Formula	Space group	System	experiment	Functional	V/N [A^3/atom]
tetragonal BaF6Mg2	P4/mmm	-	-	DFT-r2SCAN	14.4
rhombohedral Sr2AlNbO6 (strontium aluminum niobate)	R-3m	-	-	DFT-r2SCAN	11.9
δ′-Al3Li	Pm-3m	-	-	SevenNet-0 (machine-learned potential)	16.3
B2 InPd	-	-	-	SevenNet-0 (machine-learned potential)	18.1
monoclinic As4GeSiZn2	C2	-	-	r2SCAN+rVV10	21.7
Pt2B	P63/mmc	-	-	r2SCAN+rVV10	12.6
rhombohedral Ga2NiSe2	R3m	-	-	DFT-r2SCAN	20.4
hexagonal Co6TaW	P-6m2	-	-	DFT-r2SCAN	11.4
laurionite-type strontium hydroxide iodide	-	-	-	r2SCAN+rVV10	21.7
rhombohedral NaYS2 (sodium yttrium sulfide)	R-3m	external pressure of 2 GPa	NaYS2 (R-3m) at ambient pressure: volume 22.49 Å³/atom (302 K, diffraction)	PET-OMAD-S (machine-learned potential)	21.3
hexagonal close-packed rhenium	-	(0001) in-plane biaxial strain of +2.4%	unstrained Re (P63/mmc): volume 14.71 Å³/atom (diffraction)	DFT-r2SCAN	15.2
cubic boron phosphide	-	external pressure of 8 GPa	BP (F-43m) at ambient pressure: volume 11.77 Å³/atom (diffraction)	PET-MAD-S 1.6 (machine-learned potential)	11.2